ordered InP0.75Sb0.25 in #160 (at the lattice parameters of In4As3Sb) was studied in PET-OMat-S (machine-learned potential) (remark: without LO-TO splitting), where its top zone-centre optical mode equals 274 cm⁻¹.
Within r2SCAN+rVV10, Al2 Ca2 Se5 in #164 (remark: without LO-TO splitting) is found to have a top zone-centre optical mode of 473 cm⁻¹.
Within r2SCAN+U, Al1 Ba2 Co2 F11 in #145 (remark: without LO-TO splitting) is found to have a top zone-centre optical mode of 705 cm⁻¹.
Cu1 O7 Se2 V1 in #14 was studied in r2SCAN+rVV10 (remark: without LO-TO splitting), where its top zone-centre optical mode equals 977 cm⁻¹.
Within PBEsol, Ba1 O6 Pt2 Sr1 in #38 (remark: without LO-TO splitting) is found to have a top zone-centre optical mode of 620 cm⁻¹.
Cd3 S2 Se2 Zn1 in #160 was studied in PBEsol (remark: without LO-TO splitting), where its top zone-centre optical mode equals 312 cm⁻¹.
Within r2SCAN, Ga3BP4 in R3m (+1% uniaxial strain along [0001]) (remark: without LO-TO splitting) is found to have a top zone-centre optical mode of 713 cm⁻¹.
Within r2SCAN, C15 HfCr2 (remark: without LO-TO splitting) is found to have a top zone-centre optical mode of 332 cm⁻¹.
Within PET-OMat-S (machine-learned potential), Ba1 In1 Ir1 Ti1 in #216 (remark: without LO-TO splitting) is found to have a top zone-centre optical mode of 161 cm⁻¹.
Within PBEsol, I5 In1 Na4 in #71 (remark: without LO-TO splitting) is found to have a top zone-centre optical mode of 156 cm⁻¹.
Within r2SCAN+rVV10, F3 In1 Sn1 in #63 (remark: has imaginary modes; without LO-TO splitting) is found to have a top zone-centre optical mode of 431 cm⁻¹.
Within r2SCAN+U, F6 Mg1 Mn1 Sn1 in #149 (remark: has imaginary modes; without LO-TO splitting) is found to have a top zone-centre optical mode of 426 cm⁻¹.
Within r2SCAN, SrCaF2 in R-3m (remark: without LO-TO splitting) is found to have a top zone-centre optical mode of 318 cm⁻¹.
Within SevenNet-l3i5 (machine-learned potential), Co4 Mo1 Nb5 in #123 (remark: without LO-TO splitting) is found to have a top zone-centre optical mode of 230 cm⁻¹.
tetragonal Na3SbS4 in P-421c was studied in PBE (remark: without LO-TO splitting), where its top zone-centre optical mode equals 373 cm⁻¹.
Within MACE-MPA-0 (machine-learned potential), Ta2W3Ni in R-3m (remark: without LO-TO splitting) is found to have a top zone-centre optical mode of 220 cm⁻¹.
Within r2SCAN, AlB2As3 in I-4m2 (remark: without LO-TO splitting) is found to have a top zone-centre optical mode of 658 cm⁻¹.
Within r2SCAN, C2 Cu1 K2 O6 in #43 (remark: without LO-TO splitting) is found to have a top zone-centre optical mode of 1548 cm⁻¹.
C4 Si1 Ti1 V2 in #156 (+2.25% axial strain in the [0001] direction) was studied in GFN1-xTB (tight binding) (remark: without LO-TO splitting), where its top zone-centre optical mode equals 749 cm⁻¹.
Na3 O4 Pu1 in #69 (under biaxial strain of +3.6% in the (001) plane) was studied in PBEsol (remark: without LO-TO splitting), where its top zone-centre optical mode equals 591 cm⁻¹.
CuAu-ordered Ga0.5Al0.5As in #115 (under biaxial strain of -0.75% in the (100) plane) was studied in PBEsol (remark: without LO-TO splitting), where its top zone-centre optical mode equals 371 cm⁻¹.
matlockite-type barium hydride bromide was studied in r2SCAN+rVV10 (remark: without LO-TO splitting), where its top zone-centre optical mode equals 873 cm⁻¹.
Within r2SCAN, ordered Mg0.75Zn0.25S in #215 (remark: without LO-TO splitting) is found to have a top zone-centre optical mode of 346 cm⁻¹.
Within HSE06, Ca1 Lu2 O4 in #10 (remark: without LO-TO splitting) is found to have a top zone-centre optical mode of 555 cm⁻¹.
GeF2 in P212121 was studied in r2SCAN+rVV10 (remark: without LO-TO splitting), where its top zone-centre optical mode equals 549 cm⁻¹.
Within HSE06, wolframite InTaO4 in P2/c (-1% biaxial strain in the (001) plane) (remark: without LO-TO splitting) is found to have a top zone-centre optical mode of 844 cm⁻¹. When unstrained InTaO4 (P2/c) is measured, the highest zone-centre phonon is 829 cm⁻¹ (powder, Raman scattering).
CoSn2 in Fm-3m was studied in PBEsol (remark: without LO-TO splitting), where its top zone-centre optical mode equals 184 cm⁻¹.
MgHg2Zn2Te5 in R3m was studied in r2SCAN (remark: without LO-TO splitting), where its top zone-centre optical mode equals 273 cm⁻¹.
As1 Mo2 N1 in #25 was studied in MACE-MPA-0 (machine-learned potential) (remark: without LO-TO splitting), where its top zone-centre optical mode equals 549 cm⁻¹.
Ga2 Po1 Se4 in #87 was studied in LDA (remark: without LO-TO splitting), where its top zone-centre optical mode equals 286 cm⁻¹.
Cl2 H5 N1 in #44 was studied in LDA (remark: without LO-TO splitting), where its top zone-centre optical mode equals 3075 cm⁻¹.
Within HSE06, Ga2 S2 Se1 in #9 (remark: without LO-TO splitting) is found to have a top zone-centre optical mode of 402 cm⁻¹.